When AlC3NS2Cl5 (P-1, triclinic) is calculated with r2SCAN+rVV10, the hole eff. mass (7° from a) is 2.4 m_0, the hole mass mh at 22° off the b-axis is 16 m_0 and the m* of holes at 19° from the normal to (001) is 31 m_0.

We ran r2SCAN on Al3N2As (Cm, monoclinic) and found that its average distance from the N site to its 4 nearest neighbors is 1.998 Å.

We ran HSE06+BSE on CaO6I2 (C2/c) and found that its exciton binding energy (lowest direct state) is 0.892 eV, its photon energy of the first optically allowed exciton resonance is 3.909 eV and its index of refraction n at a wavelength of 589 nm accounting for electron-hole attraction is 2.136. As measured, CaO6I2 (lautarite, P21/c) has a refractive index of 1.84 (at 589 nm).

We ran PBEsol on ZrCu2Ge (zirconium copper germanide) (P63/mmc, hexagonal) and found that its bulk modulus B0 is 147 GPa.

We ran r2SCAN on the Sc-Pd-In compound Sc2Pd5In (Pbam, orthorhombic) and found that its imaginary part of the interband dielectric function at 0.5 eV is 48, its imaginary part of the interband dielectric function at 0.75 eV is 24, its imaginary part of the interband dielectric function at 1 eV is 25, its imaginary part of the interband dielectric function at 1.25 eV is 30, its imaginary part of the interband dielectric function at 1.5 eV is 28 and its imaginary part of the interband dielectric function at 2 eV is 28.

When MnCo2Ga4 (R-3m) (double counting: fixed, bands: pbesol, kelvin: 600) is calculated with PBEsol+DMFT at 600 K with a fixed double counting, the smaller of the magnetic-ion shares of the valence and conduction band edge states in DMFT, taken as 0 when no gap exists or a wide band sets it is 0.00 %.

We ran HISS+SOC on W3MoC4 (Pmm2) and found that its calculated Eg is 0.00 eV.

When O_i in BaPdTeO6 (P312, trigonal) is calculated with r2SCAN with HSE06 band edges, the zero-phonon transition energy for electron capture by the q = +1 defect is 2.26 eV, the reorganization energy for electron capture by the q = +1 defect is 0.85 eV, the ⟨ħω⟩ (e⁻ capture, initial q = +1) is 66 meV, the lower-bound estimate of the Huang–Rhys parameter S for electron trapping in charge state +1 is 12.9, the classical electron capture barrier ΔEb (initial charge +1) is 0.58 eV and the luminescence peak if a centre of charge +1 captures an electron radiatively is 1.40 eV.

When Cu10MgO2(PO4)6 (P-1, triclinic) is calculated with r2SCAN+U, the calculated Eg is 2.01 eV.

When the La-Zn compound La3Zn2 (I4/mmm, tetragonal) is calculated with PET-MAD-S 1.6 (machine-learned potential), the stiffness matrix element C44 is 20.27 GPa, the polycrystalline Poisson's ratio ν (Hill average) is 0.331, the longitudinal wave velocity of the polycrystalline aggregate is 2.832 km/s, the shear sound speed (polycrystalline) is 1.424 km/s and the Debye temperature derived from elastic moduli is 155.4 K.

When cesium dichlorobromide (R-3m, rhombohedral) is calculated with AFQMC, the cohesive energy per atom is 2.478 eV per atom.

We ran r2SCAN+U on CaW2O6 (calcium tungsten oxide) (C2/m, monoclinic) (at 300 K) and found that its frequency at 50% cumulative lattice thermal conductivity is 62 cm^-1 and its frequency at 90% cumulative lattice thermal conductivity is 225 cm^-1.

When (NH4)2Si(NH3)S3·2NH3 (P-1, triclinic) is calculated with r2SCAN+rVV10, the calculated Eg is 3.92 eV.

We ran r2SCAN on FeNbN (iron niobium nitride) (P4/nmm, tetragonal) and found that its volume-specific absorption cross-section σ_abs/V of a small sphere in H₂O (400–700 nm) is 13 μm²/μm³ and its volume-specific absorption cross-section σ_abs/V of a small sphere in H₂O (700–1350 nm) is 6.1 μm²/μm³.

When an electron trapped by its own lattice distortion in niobium dioxide (P21/c, monoclinic) is calculated with r2SCAN (remark: no self-trapped carrier was found), the trapping energy is 0.00 eV.

We ran r2SCAN+SOC on n-type carriers in lithium aluminum selenide (Pna21, orthorhombic) and found that its peak relaxation-time-normalized power factor at 300 K is 20 ×10¹⁰ W/(m K² s), its peak relaxation-time-normalized power factor at 600 K is 42 ×10¹⁰ W/(m K² s) and its peak relaxation-time-normalized power factor at 900 K is 57 ×10¹⁰ W/(m K² s).

When the Sc-Ni-Bi compound Sc12Ni5Bi (Immm, orthorhombic) is calculated with r2SCAN, the net spin magnetic moment including spin–orbit interaction is 1.60 μB per formula unit.

When Ta2NbSiC4 (P3m1, trigonal) is calculated with WC, the DOS within ~0.2 eV of EF is 0.474 states/eV per atom.

When MgNi6Si6 (P6/mmm) is calculated with r2SCAN, the bulk modulus B0 is 181 GPa.

We ran r2SCAN on the Mg-Ag-Au-Al compound MgAgAu4Al2 (R-3m, rhombohedral) and found that its bulk modulus B0 is 125 GPa.

We ran r2SCAN+U on Ra2YWO6 (radium yttrium tungsten oxide) (R-3m, rhombohedral) and found that its E above hull is 0.0 meV/atom and its density is 8.87 g/cm³.

We ran HSE06 on TiSn3S6Se2 (C2, monoclinic) (at 1.5 GPa) and found that its calculated Eg is 0.87 eV.

When Na5AgS3 (C2/c) is calculated with r2SCAN shifted to the HSE06 gap, the refractive index n at 589 nm for polarisation normal to (100) is 2.09, the refractive index at 589 nm for light polarized along b is 2.12 and the index of refraction for c-polarized light (589 nm) is 2.15.

When B2 CoFe (Pm-3m, cubic) (-2.4% biaxial strain in the (110) plane) is calculated with rev-vdW-DF2, the magnetic moment per atom is 2.20 μB per atom. Experimentally, unstrained Fe0.5Co0.5 (Pm-3m) has a saturation moment per atom of 2.42 μB (magnetization).